Calculated properties

At the Boltzmann equation in r²SCAN level, ZnSnSbP (Cc, no. 9) shows a share of the lattice thermal conductivity that is tunnelling between modes at 300 K by the Boltzmann equation in r2SCAN of 0.48 %, a ratio of the best direction's lattice thermal conductivity to the worst's at 300 K by the Boltzmann equation in r2SCAN of 1.04, a lattice thermal conductivity in its worst direction at 300 K by the Boltzmann equation in r2SCAN of 13.03 W/(m K), a mean width of the phonons, as a share of their frequency, at 300 K by the Boltzmann equation in r2SCAN of 0.52 % and a mean lattice thermal conductivity in r2SCAN at 300 K of 13.3 W/(m K).

At the Boltzmann equation in r²SCAN+rVV10 level, wurtz-stannite Li₂CdSnS₄ shows a share of the lattice thermal conductivity that is tunnelling between modes at 300 K by the Boltzmann equation in r2SCAN of 2.00 %, a ratio of the best direction's lattice thermal conductivity to the worst's at 300 K by the Boltzmann equation in r2SCAN of 2.40, a lattice thermal conductivity in its worst direction at 300 K by the Boltzmann equation in r2SCAN of 3.12 W/(m K), a mean width of the phonons, as a share of their frequency, in r2SCAN with dispersion forces at 300 K of 1.3 % and a mean lattice thermal conductivity at 300 K by the Boltzmann equation in r2SCAN of 5.35 W/(m K).

According to Boltzmann equation in r²SCAN, Na₂BeSiO₄ (P2₁/c, no. 14) has a share of the lattice thermal conductivity that is tunnelling between modes at 300 K by the Boltzmann equation in r2SCAN of 15.28 %, a ratio of the lattice thermal conductivity in r2SCAN at 300 K in the best direction to that in the worst of 1.21, a lattice thermal conductivity in r2SCAN at 300 K in the worst direction of 3.98 W/(m K), a mean width of the phonons, as a share of their frequency, in r2SCAN at 300 K of 2.1 % and a mean lattice thermal conductivity at 300 K by the Boltzmann equation in r2SCAN of 4.34 W/(m K).

At the Boltzmann equation in r²SCAN level, GeO (P212121) shows a share of the lattice thermal conductivity that is tunnelling between modes at 300 K by the Boltzmann equation in r2SCAN of 9.02 %, a ratio of the lattice thermal conductivity in r2SCAN at 300 K in the best direction to that in the worst of 1.1, a lattice thermal conductivity in r2SCAN at 300 K in the worst direction of 2.58 W/(m K), a mean width of the phonons, as a share of their frequency, in r2SCAN at 300 K of 2.8 % and a mean lattice thermal conductivity at 300 K by the Boltzmann equation in r2SCAN of 2.64 W/(m K).

At the Boltzmann equation in r²SCAN+rVV10 level, CdInSbS (R3m, no. 160) shows a share of the lattice thermal conductivity that is tunnelling between modes at 300 K by the Boltzmann equation in r2SCAN of 0.89 % and a mean width of the phonons, as a share of their frequency, at 300 K by the Boltzmann equation in r2SCAN of 1.71 %.

According to Boltzmann equation in r²SCAN, argutite (GeO₂) has a share of the lattice thermal conductivity that is tunnelling between modes at 300 K by the Boltzmann equation in r2SCAN of 1.00 %, a ratio of the best direction's lattice thermal conductivity to the worst's at 300 K by the Boltzmann equation in r2SCAN of 1.60, a lattice thermal conductivity in its worst direction at 300 K by the Boltzmann equation in r2SCAN of 39.02 W/(m K), a mean width of the phonons, as a share of their frequency, at 300 K by the Boltzmann equation in r2SCAN of 0.90 % and a mean lattice thermal conductivity in r2SCAN at 300 K of 46.78 W/(m K). In experiments on GeO2 (P42/mnm), the thermal conductivity is 52.9 W/(m K) (film, 1100 nm, along c, 300 K, time-domain thermoreflectance).

According to Boltzmann equation in r²SCAN+rVV10, In₃AsS₃ (Cm, no. 8) has a share of the lattice thermal conductivity that is tunnelling between modes at 300 K by the Boltzmann equation in r2SCAN of 3.05 %, a ratio of the best direction's lattice thermal conductivity to the worst's at 300 K by the Boltzmann equation in r2SCAN of 2.96, a lattice thermal conductivity in its worst direction at 300 K by the Boltzmann equation in r2SCAN of 1.28 W/(m K), a mean width of the phonons, as a share of their frequency, at 300 K by the Boltzmann equation in r2SCAN of 2.41 %, a mean lattice thermal conductivity at 300 K by the Boltzmann equation in r2SCAN of 2.49 W/(m K) and a mean lattice thermal conductivity in r2SCAN with dispersion forces at 300 K in grains of 50 nm of 1.5 W/(m K).

According to Boltzmann equation in r²SCAN+rVV10, TeSe2 (C2) has a share of the lattice thermal conductivity that is tunnelling between modes at 300 K by the Boltzmann equation in r2SCAN of 1.89 %, a ratio of the best direction's lattice thermal conductivity to the worst's at 300 K by the Boltzmann equation in r2SCAN of 3.31, a lattice thermal conductivity in its worst direction at 300 K by the Boltzmann equation in r2SCAN of 1.11 W/(m K), a mean width of the phonons, as a share of their frequency, at 300 K by the Boltzmann equation in r2SCAN of 2.09 % and a mean lattice thermal conductivity at 300 K by the Boltzmann equation in r2SCAN of 2.11 W/(m K).

According to Boltzmann equation in r²SCAN, Sc₂GeS (R-3m, no. 166) has a share of the lattice thermal conductivity that is tunnelling between modes at 300 K by the Boltzmann equation in r2SCAN of 1.06 % and a mean width of the phonons, as a share of their frequency, at 300 K by the Boltzmann equation in r2SCAN of 0.65 %.

At the Boltzmann equation in r²SCAN+rVV10 level, Mg4Te3S (P-43m) shows a share of the lattice thermal conductivity that is tunnelling between modes at 300 K by the Boltzmann equation in r2SCAN of 1.37 %, a ratio of the best direction's lattice thermal conductivity to the worst's at 300 K by the Boltzmann equation in r2SCAN of 1.00, a lattice thermal conductivity in its worst direction at 300 K by the Boltzmann equation in r2SCAN of 9.62 W/(m K), a mean width of the phonons, as a share of their frequency, at 300 K by the Boltzmann equation in r2SCAN of 0.89 % and a mean lattice thermal conductivity in r2SCAN with dispersion forces at 300 K of 9.62 W/(m K).

At the Boltzmann equation in r²SCAN level, Ra₅Ta₄O₁₅ (P-3m1, no. 164) shows a share of the lattice thermal conductivity that is tunnelling between modes at 300 K by the Boltzmann equation in r2SCAN of 13.95 %, a ratio of the best direction's lattice thermal conductivity to the worst's at 300 K by the Boltzmann equation in r2SCAN of 1.40, a lattice thermal conductivity in r2SCAN at 300 K in the worst direction of 2.21 W/(m K), a mean width of the phonons, as a share of their frequency, at 300 K by the Boltzmann equation in r2SCAN of 2.12 % and a mean lattice thermal conductivity at 300 K by the Boltzmann equation in r2SCAN of 2.80 W/(m K).

At the Boltzmann equation in r²SCAN level, SrZrN₂ (R-3m, no. 166) shows a share of the lattice thermal conductivity that is tunnelling between modes at 300 K by the Boltzmann equation in r2SCAN of 8.71 %, a ratio of the best direction's lattice thermal conductivity to the worst's at 300 K by the Boltzmann equation in r2SCAN of 1.34, a lattice thermal conductivity in its worst direction at 300 K by the Boltzmann equation in r2SCAN of 3.63 W/(m K), a mean width of the phonons, as a share of their frequency, at 300 K by the Boltzmann equation in r2SCAN of 6.77 % and a mean lattice thermal conductivity at 300 K by the Boltzmann equation in r2SCAN of 4.45 W/(m K).